- strontium calcium arsenide SrCa8As6 (R-3): r²SCAN+rVV10 elastic constant (C11) 78.0 GPa, elastic constant (C12) 35.7 GPa, elastic constant (C13) 31.8 GPa, elastic constant (C33) 40.6 GPa, elastic constant (C44) 34.7 GPa, elastic constant (C14) 0.0 GPa
- yttrium aluminum silicide Y2Al3Si2 (C2/m): r2SCAN superconducting temperature at other mu star (0.10) 0.00 K, superconducting temperature at other mu star (0.16) 0.00 K
- Ag5Au6Zn intermetallic (C2/m): r2SCAN nearest neighbours (Au–Zn) 2.81 Å, nearest neighbours (Ag–Au) 2.83 Å, nearest neighbours (Ag–Ag) 2.89 Å
- Na2Mg2(C2O4)3·2H2O (P21/c): r²SCAN+rVV10 electron mass (at 13° from [10−1]) 6.2 m_e, electron mass (at 4° from [101]) 14 m_e, electron mass (along b) 30 m_e
- aluminum (Al) (P4132): r2SCAN elastic constant (C11) 102 GPa, elastic constant (C12) 70.1 GPa, elastic constant (C44) 24.3 GPa
- barium indium arsenide Ba5In2As (I4/mcm): r2SCAN volume 41.3 Å³/atom
- rhodium platinum silicide RhPtSi (F-43m): r2SCAN energy of formation -0.87 eV/atom
- β-PtO2 (Pnnm), Sm on Pt's site, in equilibrium with the phases into which the crystal would decompose: r²SCAN with HSE06 band edges formation energy with Fermi level at valence band top (charge 0) 3.98 eV, formation energy with Fermi level at valence band top (charge -1) 4.08 eV
- lithium antimonate (LiSbO3) (Pnna): r2SCAN volume 10.8 Å³/atom; vs lab value: volume = 10.78 Å³/atom (diffraction)
- lanthanum vanadium platinum silicide La2VPt3Si4 (P-4m2): r2SCAN largest spin moment within a sphere 1.93 μB
- magnesium oxide (MgO) (Fm-3m): a fit to the RPA's screening (on r²SCAN's bands) inverse range of the screening 1.45 Å⁻¹
- copper magnesium fluoride CuMgF5 (C2/c): r2SCAN field gradient Vzz (Cu) 5.43 ×10²¹ V/m², field gradient's asymmetry (Cu) 0.50, quadrupole coupling size (Cu) 28.9 MHz, highest NQR line (Cu) 15.0 MHz, field gradient Vzz (Mg) -2.18 ×10²¹ V/m², field gradient's asymmetry (Mg) 0.03
- LiZrCoPb intermetallic (P4/nmm): PBEsol+DMFT largest lasting moment of a d shell in the paramagnet 0.448 μB, largest instantaneous moment of a d shell 1.449 μB, mass enhancement of the quasiparticles 1.574
- C26H26Cd2N4O10 (P-1): r²SCAN+rVV10 elastic constant (C45) 3.1 GPa, elastic constant (C46) 0.2 GPa, elastic constant (C56) -2.1 GPa
- Ti5CuNi2 intermetallic (P4/mmm): r²SCAN+rVV10 energy of formation -0.11 eV/atom
- Ga2AlPAs2 (I-4m2), -0.8% biaxial strain in the (001) plane: PBEsol energy relative to the unstrained cell 1.154 meV/atom, mean in-plane stress, positive in tension -0.986 GPa
- Sb4As2Se3 (C2/m): r²SCAN+rVV10 bulk over shear modulus 1.54, longitudinal sound speed 3.27 km/s, transverse sound speed 1.93 km/s, mean sound speed 2.14 km/s, Debye temperature 211 K, minimum lattice thermal conductivity 0.43 W/(m K)
- C2H12N2O7P2 (P-1): r²SCAN+rVV10 calculated band gap 6.24 eV
- CsBaTiF6 (Imma): HSE06 calculated least direct gap 3.18 eV
- Tl2HgBr2 (P21/m): r²SCAN+rVV10 energy of formation -0.68 eV/atom
- orthorhombic cobalt monophosphide: MS2 bulk modulus 190 GPa
- silver gold telluride AgAuTe (C2/m), electrons in the conduction band: HSE06 with spin–orbit coupling highest power factor over relaxation time (300 K) 0.89 ×10¹⁰ W/(m K² s), highest power factor over relaxation time (600 K) 2.7 ×10¹⁰ W/(m K² s), highest power factor over relaxation time (900 K) 4.5 ×10¹⁰ W/(m K² s)
- LaBiO4 (C2/c), La vacancy: HSE06 transition level above valence band (+2/+1) 1.32 eV, transition level below conduction band (+2/+1) 1.14 eV, transition level above valence band (+1/-1) 1.46 eV, transition level below conduction band (+1/-1) 0.99 eV, transition level above valence band (-1/-3) 2.43 eV, transition level below conduction band (-1/-3) 0.02 eV
- dimolybdenum carbide (Mo2C) (P-31m), dilute Cr impurity: r2SCAN (remark: it replaces Mo) heat of solution at saturation 0.28 eV, change of volume -2.0 Å³ per solute atom, solute moment 2.1 μB
- magnesium zirconium platinum antimonide MgZrPt2Sb2 (I-42d), holes in the valence band: r²SCAN with spin–orbit coupling (remark: The undoped crystal's own electrons and holes change the coefficient by 10 μV/K or more up to 10¹⁹ per cm³ at 600 K and up to 10¹⁹ at 900 K, and the second set's often at heavier doping and lower temperature too. Those values hang on the gap, and on giving electrons and holes the same relaxation time. HSE06 gives these bands a gap of 0.46 eV) highest power factor over relaxation time (with a coefficient of at least 100 microvolt per K, 300 K) 3.2 ×10¹⁰ W/(m K² s), highest power factor over relaxation time (with a coefficient of at least 100 microvolt per K, 600 K) 15 ×10¹⁰ W/(m K² s)
- Ag6In2Sn intermetallic (P-1): r2SCAN field gradient Vzz (Sn) 5.26 ×10²¹ V/m², field gradient's asymmetry (Sn) 0.32
- MnFe(BO3)2 (P-1): HSE06 calculated band gap 2.02 eV
- strontium calcium manganese selenide SrCaMnSe3 (Cmcm), Fe_Mn, site fraction 1/6: TM (remark: not the ground state; doubtful: it includes the strain energy of another functional's geometry) substitution energy 0.71 eV
- indium aluminum nitride In4AlN5 (Cm), (010)-oriented surface, t_film = 6.9 Å: r²SCAN+D3(BJ) surface electron affinity 4.47 eV
- TiNbGaAl intermetallic (Pmmm), under biaxial strain of -2% in the (100) plane: PET-OMat-S (machine-learned potential) energy relative to the unstrained cell 6.127 meV/atom, mean in-plane stress, positive in tension -3.110 GPa
- AgPSe (Pnma): r2SCAN interband ε2 (3 eV) 11, interband ε2 (5 eV) 8.1
- sodium nickel carbonophosphate (Na3Ni(CO3)(PO4)) (P21/m): r²SCAN+U bulk over shear modulus 2.90, longitudinal sound speed 5.86 km/s, transverse sound speed 2.85 km/s, mean sound speed 3.20 km/s, Debye temperature 423 K, minimum lattice thermal conductivity 1.3 W/(m K)